Simulation summary

- Hf₂Nb₃P₂ (space group C2/m, No. 12): r2SCAN meta-GGA volume 17.3 A^3/atom
- YBO₃ (space group Cmcm, No. 63), (3 1 0) slab, terminated by 2 B, with 2 O beneath, from the bulk band edges: r2SCAN meta-GGA CBM depth below vacuum 1.04 eV
- CdZn₂TeSe₂ (space group Cc, No. 9): HSE06 hybrid DFT calculated minimum direct energy gap 1.89 eV
- Mg₄ZnCd₃Te₈ (space group C2, No. 5): HSE06 hybrid DFT hole conductivity effective mass (directional harmonic mean) 0.337 mₑ, enthalpy of mixing ΔH_mix from the I-42d end members MgZnTe₂ and MgCdTe₂ 3.029 meV atom⁻¹
- GeS₂ (space group I-42d, No. 122): r2SCAN meta-GGA formation energy -0.40 eV/atom; vs measured: GeS2 (P21/c): formation enthalpy = -125 kJ/mol (at 298 K, by fluorine bomb calorimetry)
- Ir2TiSn (space group I4/mmm): r2SCAN meta-GGA number of electrons in occupied 5p states per Sn atom 2.9, occupied Sn 5p band center relative to the Fermi level -5.04 eV
- ZrMo₂O₈ (space group C2/m, No. 12), oxygen interstitial, defect formation energy minimized over growth conditions: r2SCAN+rVV10 with HSE06 band edges charge-state 0 formation energy (EF at the VB maximum) 2.37 eV, charge-state -1 formation energy (EF at the VB maximum) 5.72 eV
- La₃Pd₄ (space group Cmcm, No. 63): r2SCAN meta-GGA mean La Bader volume 22.5 Å3, mean Pd Bader volume 24.8 Å3
- Sc₂AuSi₂ (space group C2/m, No. 12): r2SCAN meta-GGA average Bader charge of Sc 1.52 e, average Bader charge of Au -1.49 e, average Bader charge of Si -0.78 e
- Ba3SrO4 (space group Pm-3m): r2SCAN meta-GGA crystallographic density Dx 5.74 g/cm³, ΔE vs. competing phases 36 meV atom⁻¹, atomization energy per atom 5.19 eV/atom
- Al₃O₃N (space group Pnma, No. 62), T/K = 300: r2SCAN meta-GGA median MFP of heat-carrying phonons 120 nm, median group velocity vg of the heat carriers 6.6 km s⁻¹, median relaxation time of heat-carrying phonons 18 ps
- Sr₃Pd₇Ga₂ (space group R-3m, No. 166): r2SCAN meta-GGA g(EF) 0.32 per eV per atom